tetragonal Lu2Ge2O7, electron transport by r2SCAN with spin–orbit coupling => Seebeck coefficient at 900 K (doping 1e+18 per cm³) -526 μV/K, Seebeck coefficient at 900 K (doping 1e+19 per cm³) -330 μV/K, Seebeck coefficient at 900 K (doping 1e+20 per cm³) -151 μV/K
bromellite (BeO), -1% biaxial strain parallel to (10-10) by LDA (VWN) => calculated smallest direct gap 7.723 eV [measured: unstrained BeO (P63mc): band gap = 10.59 eV (ground-state structure, not zinc-blende; at Γ)]
orthorhombic SrRuO3 by r²SCAN => volume 12.1 Å³/atom [measured: volume = 12.08 Å³/atom (diffraction)]
C12H20N2O2 in #15 by r2SCAN+rVV10 => electron effective mass 18.00 m_e
C11H7Cl2NS in #4 by r2SCAN+rVV10 => bulk over shear modulus 2.28, longitudinal sound speed 3.38 km/s, transverse sound speed 1.78 km/s, mean sound speed 1.99 km/s, Debye temperature 262 K, minimum lattice thermal conductivity 0.75 W/(m K)
CrFCl2 in #71 by HSE06+BSE => binding energy of the lowest direct exciton 2.789 eV
CsK2PdF5 in P4/mbm, holes by HSE06 with spin–orbit coupling (remark: The holes are so heavy that they may hop rather than move in bands, which the calculation assumes) => Seebeck coefficient at 600 K (doping 1e+18 per cm³) 839 μV/K, Seebeck coefficient at 600 K (doping 1e+19 per cm³) 641 μV/K, Seebeck coefficient at 600 K (doping 1e+20 per cm³) 442 μV/K, Seebeck coefficient at 600 K (doping 1e+21 per cm³) 242 μV/K
Ca2CoO3 in #12 by PBEsol (remark: not the ground state; doubtful) => mean distance to the nearest neighbour 2.204 Å